Simulation summary

[PET-OMAD-S (machine-learned potential)] Ti2CuAl in P4/mmm: bulk modulus B0 = 117 GPa
[PBEsol] 3C-SiC in F-43m, +2% biaxial strain in the (110) plane: bulk modulus B0 = 193 GPa; vs experiment: unstrained SiC (β, F-43m): bulk modulus 220 GPa
[rev-vdW-DF2] orthorhombic TlI: bulk modulus B0 = 16 GPa; vs experiment: bulk modulus 17.1 GPa
[r2SCAN] RbCl in Pm-3m: bulk modulus B0 = 21 GPa; vs experiment: bulk modulus 17.9 GPa (8-coordinate, high-pressure phase)
[PBEsol] CuSe2 in Pa-3: bulk modulus B0 = 79 GPa
[r2SCAN] CeNCl in P4/nmm: bulk modulus B0 = 76 GPa
[r2SCAN+rVV10] RbAuCl₂ in I-42m: bulk modulus B0 = 17 GPa
[r2SCAN] Eu₄Be₃Si₃F₂ in R3m: bulk modulus B0 = 68 GPa
[r2SCAN+rVV10] Mg₈O₇(OH)₂ in P-1: bulk modulus B0 = 142 GPa
[PET-OMAD-S (machine-learned potential)] rock salt HfN, P = 12 GPa: bulk modulus B0 = 301 GPa; vs experiment: HfN (Fm-3m) at ambient pressure: bulk modulus 260 GPa
[PBE] α-Sn: bulk modulus B0 = 36 GPa; vs experiment: bulk modulus 43 GPa (diamond cubic (alpha))
[MACE-MPA-0 (machine-learned potential)] CaMgNb₂P₄ in P4/mmm, fixed CaMgTi₂P₄ cell: bulk modulus B0 = 95 GPa
[PBEsol] A15 Mo₃Si: bulk modulus B0 = 269 GPa
[r2SCAN] RuNb₄N₃H₂ in P-6m2: bulk modulus B0 = 302 GPa
[PBEsol] NaCl-type HfC: bulk modulus B0 = 255 GPa; vs experiment: bulk modulus 242 GPa (room-temperature experiment of Brown et al. 1966)
[r2SCAN] Ca₂AsCl in R-3m: bulk modulus B0 = 36 GPa
[PBEsol] K₂HF in P4/mmm: bulk modulus B0 = 24 GPa
[PBE] CaMgGe in Pnma: bulk modulus B0 = 47 GPa
[r2SCAN] V₆GaSi in Pm-3: bulk modulus B0 = 193 GPa
[PBEsol] MgAgAs-type ScAuSn: bulk modulus B0 = 102 GPa
[PET-OMAD-S (machine-learned potential)] diamond-cubic Ge in Fd-3m, at 6 GPa: bulk modulus B0 = 92 GPa; vs experiment: Ge (diamond structure, Fd-3m) at ambient pressure: bulk modulus 74.9 GPa (295 K)
[r2SCAN] KHgInO3 in P-1: bulk modulus B0 = 51 GPa
[PBE] FeNiB₂ in Pmc2₁: bulk modulus B0 = 291 GPa
[PBEsol] Mg₃As₂ in C2/m: bulk modulus B0 = 57 GPa
[PBEsol] ZnTe, +3% equibiaxial strain in (001): bulk modulus B0 = 46 GPa; vs experiment: unstrained ZnTe (cubic ZnS type, F-43m): bulk modulus 51 GPa (mean cation polyhedral modulus, equals crystal's by symmetry)
[PBEsol] L12 Ni3Ge in Pm-3m: bulk modulus B0 = 217 GPa
[Stillinger-Weber (force field)] HgCdSe2 in R3m: bulk modulus B0 = 53 GPa
[SevenNet-0 (machine-learned potential)] HgMgBi in P4/nmm: bulk modulus B0 = 38 GPa
[r2SCAN] Li₅Nd₄LuSe₂S₈ in P1: bulk modulus B0 = 43 GPa
[r2SCAN] MgB₂O₄ in C2/c: bulk modulus B0 = 166 GPa
[PET-OMAD-S (machine-learned potential)] CdZnSeTe in P3m1: bulk modulus B0 = 47 GPa
[PBE] Li₂SrSiS₄ in I-42m: bulk modulus B0 = 43 GPa